Calculated properties

HSEsol run on CdSiAs₂ (No. 33) finished: computed electronic band gap = 1.7 eV; vs lab value: CdSiAs2 (chalcopyrite, I-42d): band gap 1.6 eV (298 K)
r²SCAN+U run on barbosalite (Fe₃(PO₄)₂(OH)₂), at 300 K finished: lattice thermal conductivity (κl) along [100] = 3.6 W/m·K, lattice thermal conductivity along the b axis = 3.6 W/m·K, κL along c = 2.7 W/m·K
DFT (r2SCAN) run on Y₅Si₃B (No. 193) finished: net magnetic moment μ = 0.0 μ_B/atom
G0W0+BSE run on Al4CO4 (I-4) finished: Eb (lowest direct exciton) = 0.525 eV, excitation energy of the lowest-lying bright excitonic state = 5.721 eV, refractive index at 589 nm including excitonic effects = 1.810; vs lab value: Al4CO4 (orthorhombic): refractive index 2.01 (at 589 nm, greatest principal value)
DFT (r2SCAN) run on BaZn₁₃ (No. 226) finished: bulk modulus B = 82 GPa
r²SCAN+rVV10 run on Fr2PdP2 (Cmcm) finished: ΔHf = -0.6 eV/atom
r²SCAN+rVV10 run on Rb3Sr2PaS6 (C2/m) finished: occupied S 3p band center relative to the valence band maximum = -0.99 eV
r²SCAN+rVV10 run on Ag₂CdSnTe₃S (No. 8) finished: E_above_hull = 53 meV atom⁻¹, cohesive energy per atom = 2.98 eV/atom, calculated density = 5.83 g/cm3, SOC-corrected formation energy = -0.258 eV/atom
r²SCAN+rVV10 run on Bi₂InS₄F (No. 12) (remark: has imaginary modes) finished: most negative phonon frequency = -105 cm⁻¹, largest phonon frequency in the Brillouin zone = 347 cm⁻¹
r²SCAN + SOC run on RbTlRhF₆ (No. 149) finished: orbital moment μL of Rh for spins parallel to the c axis = 0.066 μ_B, orbital moment μL of F for spins parallel to the c axis = 0.004 μ_B, Rh orbital moment for magnetization along [1 1̄ 0] = 0.069 μ_B, F orbital moment for magnetization along [1 1̄ 0] = 0.005 μ_B
DFT (r2SCAN) run on MgSc₈S₄ (No. 87) finished: volume-normalised absorption cross-section of a small spherical particle in water over 400–700 nm = 24 μm²/μm³, volume-normalised absorption cross-section of a small spherical particle in water over 700–1350 nm = 8.5 μm²/μm³
PET-MAD-S 1.6 (machine-learned potential) run on MgCd₃Te₃Se (No. 6) finished: Voigt–Reuss–Hill shear modulus = 13.46 GPa, E_VRH = 36.24 GPa, maximum phonon frequency at Γ (simulation cell) = 262.6 cm⁻¹, Poisson's ratio νH in the Hill approximation = 0.346, polycrystalline longitudinal sound velocity = 3.334 km s⁻¹, isotropic aggregate VS = 1.617 km s⁻¹
DFT (r2SCAN) run on WPt₃ (No. 8) finished: Debye velocity vD = 2.74 km s⁻¹, fastest elastic wave speed in any crystal direction = 5.00 km s⁻¹, minimum acoustic velocity v_min over all propagation directions = 1.99 km s⁻¹, characteristic acoustic impedance of the polycrystalline material = 99.5 MRayl, Cahill minimum thermal conductivity κ_min at room temperature = 0.80 W/m·K
DFT (r2SCAN) run on PuPt₂In₇ (No. 139) (remark: metallic, and in good metals electrons carry most of the heat) finished: K/μ = 2.29, longitudinal wave velocity = 3.41 km s⁻¹, shear sound velocity = 1.79 km s⁻¹, mean acoustic wave velocity = 2.00 km s⁻¹, Debye temperature θD = 208 K, minimum lattice thermal conductivity κ_min = 0.47 W/m·K; vs lab value: Debye temperature 174 K (from a fit between 7 and 13 K, from the heat capacity, on a single crystal)
a learned potential run on a-Ge₁₀As₂₉Se₆₁ (at.%) finished: mass density (ρ) = 4.114 g/cm3, number density of atoms = 32.111 atoms/nm³, MCN = 2.498
DFT (r2SCAN) run on SrZr(AsO₄)₂ (No. 164) finished: electron DOS effective mass = 0.93 m₀, conduction band effective density of states Nc at room temperature = 2.2e+19 cm⁻³, energy of the next conduction band above the lowest one = 0.75 eV, mh* = 5.1 m₀, hole DOS mass mdh = 5.9 m₀, 300 K effective density of valence-band states NV = 3.6e+20 cm⁻³